DFT results

We ran r²SCAN+rVV10, harmonic on CuGa2LiTe4 (space group I-4, No. 82) and found that its ω_max (r2SCAN) is 367 cm^-1, its r²SCAN-calculated S_vib at 298 K is 308.0 J/(mol K), its r²SCAN minimum phonon frequency (negative if imaginary, otherwise set to 0) is 0 cm^-1, its 1D u_rms(Te) at 0 K (r2SCAN) is 0.0409 Å, its r2SCAN Te-projected mean phonon frequency ⟨ω⟩ is 110 cm^-1 and its r²SCAN average force constant of tellurium is 119 N/m.
We ran r²SCAN+rVV10 on BiPd2Sr2 (space group C2/c, No. 15) and found that its formation energy relative to the convex hull is 71 meV/atom, its energy of cohesion is 3.83 eV atom⁻¹, its density of states at the Fermi energy is 0.43 per eV per atom, its γ_band is 5.05 mJ/(mol K²), its density ρ is 7.74 g/cm³ and its SOC-corrected formation energy is -0.744 eV atom⁻¹.
We ran r²SCAN+rVV10 on a-Al0.78Mg0.22O1.39 (remark: a learned potential made the glass) and found that its vibrational entropy at room temperature is 1.66 k_B per atom and its ZPE is 88.1 meV/atom.
When monoclinic Ca2Nb2O7 is calculated with r²SCAN, quasi-harmonic to first order, at constant pressure, with the electrons' part, if any, the constant-pressure heat capacity Cp at room temperature computed with the r2SCAN functional is 217 J/(mol K). Experiment gives Ca2Nb2O7 (phase not stated) a heat capacity of 218.1 J/(mol K) (298.15 K).
When C3CdHf4 (space group P6_3/mmc, No. 194) is calculated with r²SCAN, harmonic, the r²SCAN-calculated S_vib at 298 K is 204.8 J/(mol K), the highest Γ-point phonon frequency without LO-TO splitting (r2SCAN) is 650 cm^-1, the r²SCAN minimum phonon frequency (negative if imaginary, otherwise set to 0) is 0 cm^-1, the r2SCAN wavenumber of the lowest Γ-point optical phonon (negative when imaginary) is 26 cm^-1, the mode-averaged phonon frequency ω_avg from the r2SCAN meta-GGA is 301 cm^-1 and the phonon zero-point energy computed with the r2SCAN functional is 56.1 meV/atom.
We ran r²SCAN on BPdPt (space group Fdd2, No. 43) and found that its formation energy relative to the convex hull is 21 meV/atom, its energy of cohesion is 5.62 eV atom⁻¹, its density of states at the Fermi energy is 0.28 per eV per atom, its γ_band is 1.98 mJ/(mol K²), its density ρ is 13.6 g/cm³ and its SOC-corrected formation energy is -0.279 eV atom⁻¹.
We ran r²SCAN on BaO2Zn (space group Pnma, No. 62) and found that its entropy of lattice vibrations at 50 K is 12.0 J/(mol K), its entropy of lattice vibrations at 100 K is 36.4 J/(mol K), its entropy of lattice vibrations at 200 K is 80.0 J/(mol K), its entropy of lattice vibrations at 298 K is 112.4 J/(mol K), its entropy of lattice vibrations at 600 K is 176.8 J/(mol K) and its entropy of lattice vibrations at 1000 K is 226.8 J/(mol K).
When La5Sn4 (space group C2/m, No. 12) is calculated with r²SCAN, the formation energy relative to the convex hull is 66 meV/atom, the energy of cohesion is 4.50 eV atom⁻¹, the density of states at the Fermi energy is 0.58 per eV per atom, the γ_band is 12.33 mJ/(mol K²), the density ρ is 6.54 g/cm³ and the SOC-corrected formation energy is -0.866 eV atom⁻¹.
When tetragonal PtS is calculated with r²SCAN, the equilibrium volume at room temperature is 18.77 Å³/atom, the density at room temperature is 10.05 g/cm³, the B_static is 136 GPa, the bulk modulus B at 0 K is 134 GPa, the bulk modulus B at room temperature is 133 GPa and the Cp at room temperature is 43.4 J/(mol K). When it is measured, the volume is 18.36 Å³/atom (diffraction), the density is 10.04 g/cm³ (298 K) and the heat capacity is 43.4 J/(mol K) (298.15 K, evaluated table of thermochemical data).
We ran r²SCAN, quasi-harmonic to first order, at constant pressure, with the electrons' part, if any on BaO9Ti4 (space group Pmmn, No. 59) and found that its constant-pressure heat capacity Cp at room temperature computed with the r2SCAN functional is 269 J/(mol K).
We ran r²SCAN on SmMgIn (space group P-62m) and found that its isochoric molar heat capacity at 50 K is 30.6 J/(mol K), its isochoric molar heat capacity at 100 K is 54.9 J/(mol K), its isochoric molar heat capacity at 200 K is 68.4 J/(mol K), its isochoric molar heat capacity at 298 K is 71.7 J/(mol K), its isochoric molar heat capacity at 600 K is 74.1 J/(mol K) and its isochoric molar heat capacity at 1000 K is 74.7 J/(mol K).
We ran r²SCAN on Ag3Mg2O6Sb (space group P3_112, No. 151) and found that its isochoric molar heat capacity at 50 K is 50 J/(mol K), its isochoric molar heat capacity at 100 K is 103 J/(mol K), its isochoric molar heat capacity at 200 K is 187 J/(mol K), its isochoric molar heat capacity at 298 K is 234 J/(mol K), its isochoric molar heat capacity at 600 K is 280 J/(mol K) and its isochoric molar heat capacity at 1000 K is 292 J/(mol K).
When the (001) facet of FeLaSi2 (space group Cmcm, No. 63) (8.0 Å thick layer) is calculated with PBEsol+DMFT, the Sommerfeld parameter γ is 40.88 mJ/(mol K²).
When Ca2Mn7P4 (space group Pmn21) is calculated with r²SCAN, the formation energy relative to the convex hull is 94 meV/atom, the energy of cohesion is 3.77 eV atom⁻¹, the density of states at the Fermi energy is 0.68 per eV per atom, the γ_band is 20.9 mJ/(mol K²) and the density ρ is 4.73 g/cm³.
We ran r²SCAN+rVV10 on Rb5CuO2Te (space group P4/mmm) and found that its entropy of lattice vibrations at 50 K is 84.6 J/(mol K), its entropy of lattice vibrations at 100 K is 186.3 J/(mol K), its entropy of lattice vibrations at 200 K is 315.9 J/(mol K), its entropy of lattice vibrations at 298 K is 397.8 J/(mol K), its entropy of lattice vibrations at 600 K is 549.0 J/(mol K) and its entropy of lattice vibrations at 1000 K is 662.4 J/(mol K).
When Ni3In (space group Pm-3m) (-1% uniaxial strain along [110]) is calculated with PBEsol+DMFT, the Sommerfeld parameter γ is 26.248 mJ/(mol K²). Experimentally, Ni3In (P63/mmc) has a Sommerfeld coefficient of 51.6 mJ/(mol K²) (with the phonons' share taken from Ni₃Sn, at a low temperature, from the heat capacity, on a sintered polycrystal).
When FeNi6Rh (space group P4/mmm) is calculated with r²SCAN, the formation energy relative to the convex hull is 29 meV/atom, the energy of cohesion is 4.79 eV atom⁻¹, the density of states at the Fermi energy is 0.99 per eV per atom, the γ_band is 18.64 mJ/(mol K²) and the density ρ is 9.46 g/cm³.
We ran PBEsol+DMFT on MoS6TiW (space group P3m1, No. 156) and found that its Sommerfeld parameter γ is 3.546 mJ/(mol K²).
When Y2TiInN (space group P4/mmm) is calculated with r²SCAN, the formation energy relative to the convex hull is 66 meV/atom, the energy of cohesion is 5.11 eV atom⁻¹, the density of states at the Fermi energy is 0.36 per eV per atom, the γ_band is 4.20 mJ/(mol K²) and the density ρ is 5.87 g/cm³.
When orthorhombic As2O5 is calculated with r²SCAN, the isochoric molar heat capacity at 50 K is 12.6 J/(mol K), the isochoric molar heat capacity at 100 K is 39.9 J/(mol K), the isochoric molar heat capacity at 200 K is 88.2 J/(mol K), the isochoric molar heat capacity at 298 K is 118.3 J/(mol K), the isochoric molar heat capacity at 600 K is 155.4 J/(mol K) and the isochoric molar heat capacity at 1000 K is 166.6 J/(mol K). As measured, it has a heat capacity of 116.6 J/(mol K) (298 K).
We ran r²SCAN on PtAl2 with Pb substituted for 3 of the 14 Al atoms (remark: it fails the test of stability) and found that its volume change vs. the unreacted elements is 5.59 %, its energy of formation ΔEf is -0.732 eV/atom and its energy relative to competing phases is 0.18 eV/atom.
When Co2FeNRh (space group P4/mmm, No. 123) is calculated with r²SCAN, the formation energy relative to the convex hull is 56 meV/atom, the energy of cohesion is 4.92 eV atom⁻¹, the density of states at the Fermi energy is 0.60 per eV per atom, the γ_band is 7.10 mJ/(mol K²) and the density ρ is 8.88 g/cm³.
When Rh3IrGe4 (space group Pm) is calculated with r²SCAN, the formation energy relative to the convex hull is 0.0 meV/atom, the energy of cohesion is 5.38 eV atom⁻¹, the density of states at the Fermi energy is 0.46 per eV per atom, the γ_band is 8.64 mJ/(mol K²), the density ρ is 10.79 g/cm³ and the SOC-corrected formation energy is -0.499 eV atom⁻¹.
We ran r²SCAN on Fe4NbW (space group P-3m1, No. 164) and found that its formation energy relative to the convex hull is 84 meV/atom, its energy of cohesion is 5.45 eV atom⁻¹, its density of states at the Fermi energy is 0.80 per eV per atom, its γ_band is 11.34 mJ/(mol K²), its density ρ is 10.4 g/cm³ and its SOC-corrected formation energy is 0.060 eV atom⁻¹.